According to HSE12s, the (11-20) surface of Mg6Pd2Cu (P-3m1) (4.6 Å film) has a computed E$_{gap}$ of 0.0 eV.

At the DFT (r2SCAN) level, Y2ZrPt9 (P4/mmm) shows a computed E$_{gap}$ of 0.0 eV.

According to DFT (r2SCAN), Ra$_{3}$Sc$_{4}$O$_{9}$ (R$\bar{3}$m, no. 166) has a computed E$_{gap}$ of 4.1 eV.

According to hybrid DFT (HSE06), K$_{4}$CoO$_{4}$ (P4$_{2}$/nmc, no. 137) has a computed E$_{gap}$ of 3.4 eV.

At the hybrid DFT (HSE06) level, Y$_{2}$MgSi$_{2}$ (P4/mbm, no. 127) shows a computed E$_{gap}$ of 0.0 eV.

According to hybrid DFT (HSE06), Ra$_{2}$Ca$_{2}$Bi$_{2}$O (I4/mmm, no. 139) has a computed E$_{gap}$ of 0.9 eV.

According to DFT (r2SCAN), Ta$_{4}$CoNi (F222, no. 22) has a computed E$_{gap}$ of 0.0 eV.

At the HSEsol level, Ba$_{4}$Lu$_{3}$HO$_{7}$Br$_{2}$ (I4mm, no. 107) shows a computed E$_{gap}$ of 5.2 eV.

According to hybrid DFT (HSE06), hexagonal barium titanium selenide has a computed E$_{gap}$ of 0.0 eV. Experiment gives BaTiSe3 (P63/mmc) a band gap of 0.2 eV (polarised FTIR transmission).

At the DFT (LDA) level, AlB2N3 (P-4m2) (at 3 GPa) shows a computed E$_{gap}$ of 2.2 eV.

At the HISS level, Zn$_{5}$S$_{4}$Se (R3m, no. 160) shows a computed E$_{gap}$ of 3.2 eV.

According to hybrid DFT (HSE06), NaNi(NO$_{3}$)$_{2}$ (R$\bar{3}$, no. 148) has a computed E$_{gap}$ of 0.0 eV.

According to r²SCAN+U, NiNbO4 (I41md) has a computed E$_{gap}$ of 0.8 eV.

At the HSE06+D3 level, HfTe$_{2}$O$_{5}$F$_{2}$ (Cmme, no. 67) shows a computed E$_{gap}$ of 4.9 eV.

At the hybrid DFT (HSE06) level, Na$_{4}$BaCu$_{3}$F$_{12}$ (Im$\bar{3}$, no. 204) shows a computed E$_{gap}$ of 5.5 eV.

At the DFT (r2SCAN) level, Co$_{3}$Si (Pm$\bar{3}$m, no. 221) (-0.75% (111) biaxial strain) shows a computed E$_{gap}$ of 0.0 eV. In experiments on unstrained Co3Si (phase not stated), the band gap is 0 eV (metallic, no gap).

According to hybrid DFT (HSE06), SrCr$_{6}$S$_{8}$ (R$\bar{3}$, no. 148) has a computed E$_{gap}$ of 0.7 eV.

According to DFT-PBEsol, CaGeN (P4/nmm, no. 129) has a computed E$_{gap}$ of 0.0 eV.

According to DFT (LDA), Ga$_{4}$NP$_{2}$As (Pmm2, no. 25) has a computed E$_{gap}$ of 0.2 eV.

At the HSEsol level, InGa$_{5}$Sb$_{6}$ (P$\bar{4}$m2, no. 115) shows a computed E$_{gap}$ of 0.5 eV.

According to hybrid DFT (HSE06), anhydrous calcium sulfate (CaSO$_{4}$) (I4$_{1}$/a, no. 88) has a computed E$_{gap}$ of 8.2 eV.

According to DFT-PBEsol, Hf$_{2}$Ti$_{2}$C (P$\bar{3}$m1, no. 164) (fixed Hf$_{2}$Ti$_{2}$O cell) has a computed E$_{gap}$ of 0.0 eV.

At the hybrid DFT (HSE06) level, ScPdIn$_{5}$ (P4/mmm, no. 123) shows a computed E$_{gap}$ of 0.0 eV.

According to hybrid DFT (HSE06), Rb$_{2}$Pu$_{2}$SnSe$_{6}$ (C2/m, no. 12) has a computed E$_{gap}$ of 0.8 eV.